Experiments find that NiAs (NiAs type, P63/mmc, Z = 2) has a unit cell volume of 57 Å³.
Experiment gives LaCrO3 (Pnma, Z = 4, 293 K, diffraction) a unit cell volume of 235 Å³.
Experiments find that W6Fe6C (eta (filled Ti2Ni type), Fd-3m, Z = 8) has a unit cell volume of 1310 Å³.
Experiment gives Fe4As5O13 (P-1, Z = 2, diffraction) a unit cell volume of 591 Å³.